First-principles data

With DFT-PBEsol, we obtain for B2 ScAg in Pm-3m, cubic a ρ_calc of 6.555 g/cm³, an average nearest-neighbor distance ⟨dNN⟩ of 2.930 Å, a unit-cell edge length a of 3.383 Å and a mean distance d_avg of the 8 nearest atoms from the Ag site of 2.930 Å. As measured, it has a = 3.412 Å (diffraction).
Calculations on Pb2DyTaO6 in R3 with a switching path (energies and Berry phases in PBEsol) yield an intrinsic coercive electric field Ec of 4.1 MV/cm.
With DFT (r2SCAN), we obtain for rhombohedral CdZn2InTe4 in R3m, rhombohedral a ρ_calc of 5.84 g/cm³, an E_compound − E_competing phases of 54 meV/atom, a cohesive energy per atom of 2.43 eV/atom and a density of states at the Fermi level of 0.11 per eV per atom.
With DFT (r2SCAN), we obtain for rhombohedral Lu2Mg3Pd5 in R-3m, rhombohedral an E_f of -0.8 eV/atom.
Calculations on ZrCuSiAs-type LaZnAsO in P4/nmm, tetragonal with DFT (r2SCAN) yield a ρ_calc of 6.43 g/cm³, an E_compound − E_competing phases of -130 meV/atom and a cohesive energy per atom of 4.86 eV/atom.
Calculations on the tetragonal SnSi2CGe2 (100) surface in I-4m2, tetragonal (t_film = 3.7 Å) with WC (remark: doubtful) yield a work function φ of 4.1 eV.
With PET-MAD-S 1.6 (machine-learned potential), we obtain for cubic TaTiMo2 in Fm-3m, cubic a longitudinal sound velocity vl (polycrystalline) of 4.717 km/s, a transverse acoustic velocity vT in polycrystalline form of 2.111 km/s and an elastic Debye temperature θD of 278.8 K.
With an optimally tuned hybrid (PBE-based, with a spin-orbit correction), we obtain for YPaO4 in R-3m an excess of the minimum direct energy gap over Eg as predicted by the optimally tuned hybrid of 0.00 eV.